{"compound": "tetragonal MoGaO4", "space_group": "I4_1md", "system": "(110) slab, slab thickness = 6.9 Å", "method": "HSE06", "highest spin magnetic moment among all atomic sites [μB]": 0.787}
{"compound": "VSn3Se8", "space_group": "P-3m1", "system": "-2.25% biaxial strain in the (0001) plane, other dimensions held", "method": "HSE06+D3(BJ)", "highest spin magnetic moment among all atomic sites [μB]": 1.440}
{"compound": "trigonal Gd2CN2O2", "space_group": "P-3m1", "system": "ε_biax = +1.5% in the (0001) plane", "method": "PBEsol+U", "highest spin magnetic moment among all atomic sites [μB]": 6.850}
{"compound": "orthorhombic Sc3FeO6", "space_group": "Cmc2_1", "method": "HSE06", "remark": "not the ground state", "highest spin magnetic moment among all atomic sites [μB]": 4.057, "median optical transition energy [eV]": 9.509}
{"compound": "trigonal RbIrAsO6", "space_group": "P312", "method": "PBEsol+SOC", "highest spin magnetic moment among all atomic sites [μB]": 0.456, "maximum on-site orbital magnetic moment (absolute value) [μB]": 0.116}
{"compound": "rhombohedral RbDyO2", "space_group": "R-3m", "method": "HSE06", "highest spin magnetic moment among all atomic sites [μB]": 4.878}
{"compound": "monoclinic CrRh2Se4", "space_group": "C2/m", "system": "↑↑↓", "method": "r2SCAN", "highest spin magnetic moment among all atomic sites [μB]": 2.930}
{"compound": "tetragonal CsMnF4", "space_group": "P4/n", "experiment": "ordered moment 4 μB (for Mn, 2.2 K, neutron powder diffraction)", "method": "LDA", "highest spin magnetic moment among all atomic sites [μB]": 3.868}
{"compound": "hexagonal CsGdO2", "space_group": "P6_3/mmc", "method": "TM", "highest spin magnetic moment among all atomic sites [μB]": 6.746}
{"compound": "trigonal HfVTi2S8", "space_group": "P3m1", "method": "r²SCAN+rVV10", "highest spin magnetic moment among all atomic sites [μB]": 1.221}
{"compound": "rhombohedral La4Ti3O12", "space_group": "R-3", "system": "substitutional Mo on the Ti site (site 2 of 2), 1-in-6 replacement", "method": "PBEsol", "remark": "doubtful: differences from other cells or methods may come from unequal k-meshes, smearings or other settings", "highest spin magnetic moment among all atomic sites [μB]": 0.882}
{"compound": "orthorhombic AgNi2GaF8", "space_group": "Cmmm", "method": "LDA", "highest spin magnetic moment among all atomic sites [μB]": 0.000}